{"compound": "SrClI", "space_group": "No. 12", "system": "keeping the CaClI lattice", "method": "r2SCAN+D3(BJ)", "mean nearest-neighbour distance [Å]": 2.945, "mean distance d_avg of the 3 nearest atoms from the Sr site [Å]": 2.828}
{"compound": "ZrZn2", "space_group": "No. 194", "method": "DFT (r2SCAN)", "remark": "metallic, and in good metals electrons carry most of the heat", "bulk/shear modulus ratio": 1.46, "compressional wave velocity [km/s]": 5.52, "transverse sound velocity [km/s]": 3.30, "Debye velocity [km/s]": 3.66, "T_D [K]": 423, "lower limit of lattice thermal conductivity [W/m·K]": 1.0, "observed": "ZrZn2 (Fd-3m): Debye temperature = 340 K (single crystal, calorimetric, T^3 term of the specific heat below 7 K)"}
{"compound": "KMnP4O12", "space_group": "No. 12", "method": "hybrid DFT (HSE06)", "electronic contribution to the dielectric constant": 2.41, "RI": 1.55, "birefringence δ": 0.046, "reflectance in the transparent region below the gap": 0.047, "electronic contribution to the polarizability [Å³ per formula unit]": 20.1}
{"compound": "Mg3CdO4", "space_group": "No. 47", "system": "free holes", "method": "HSE06 with spin–orbit coupling", "thermoelectric power (TEP) at room temperature with doping of 1e+18 per cubic centimetre [μV/K]": 596, "thermoelectric power (TEP) at room temperature with doping of 1e+19 per cubic centimetre [μV/K]": 398, "thermoelectric power (TEP) at room temperature with doping of 1e+20 per cubic centimetre [μV/K]": 204, "thermoelectric power (TEP) at room temperature with doping of 1e+21 per cubic centimetre [μV/K]": 54}
{"compound": "AlN (11-20) [P63mc] with a GaP (110) [F-43m] overlayer", "method": "r2SCAN+rVV10", "work of separation [J/m2]": 1.21, "shortest nearest-neighbor distance across the interface [Å]": 1.82, "interfacial dipole [eV]": 0.990}
{"compound": "Sc3Si5 deposited on Si (111), with interfacial Sn", "method": "r2SCAN with HSE06 band edges", "remark": "this method failed its lab check", "Schottky barrier Φ_n [eV]": 0.15, "Schottky barrier Φ_p [eV]": 0.97}
{"compound": "Sr2GaNbO6", "space_group": "No. 225", "method": "r2SCAN+D3(BJ)-ATM", "lowest q = 0 optical phonon frequency ν_opt (minus sign if imaginary) [cm-1]": -97.15, "mean high-frequency relative permittivity": 4.374, "long-wavelength index of refraction (isotropic average)": 2.091, "birefringence (n_e − n_o)": 0.000}
{"compound": "W2RuNi", "space_group": "P4/mmm", "method": "HSE03", "mean density of states in a window of roughly ±0.2 eV centred on E_F [states/eV per atom]": 0.403, "mean magnitude of the group velocity on the Fermi surface [10⁵ m/s]": 6.817}
{"compound": "Co2TiIn", "space_group": "P4/mmm", "method": "DFT (r2SCAN)", "elastic stiffness C11 [GPa]": 241, "elastic stiffness C12 [GPa]": 91.6, "elastic stiffness C13 [GPa]": 89.6, "elastic stiffness C33 [GPa]": 219, "elastic stiffness C44 [GPa]": 91.8, "elastic stiffness C66 [GPa]": 101}
{"compound": "MgAuZn4", "space_group": "No. 63", "method": "DFT (r2SCAN)", "color coordinate L*": 91, "CIELAB a* (+ red, − green)": 2, "b* value": -1, "CIELAB chroma C*": 2}
{"compound": "FrKNaBi", "space_group": "No. 164", "method": "r2SCAN+rVV10", "cell volume per atom [Å³/atom]": 44.0}
{"compound": "CsK3In2Cl6", "space_group": "No. 12", "method": "r2SCAN+rVV10", "ΔH_f [eV atom⁻¹]": -1.82}